r2SCAN+D4 predicts that Mn15Si26 (I-42d) has a Mn spin moment of 0.48 μ_B.

PBE+U gives alpha-MnS (Fm-3m) a Mn spin moment of 4.45 μ_B. Experimentally, it has an ordered moment of 4.54 μB (powder, for Mn, 4.2 K, neutron diffraction).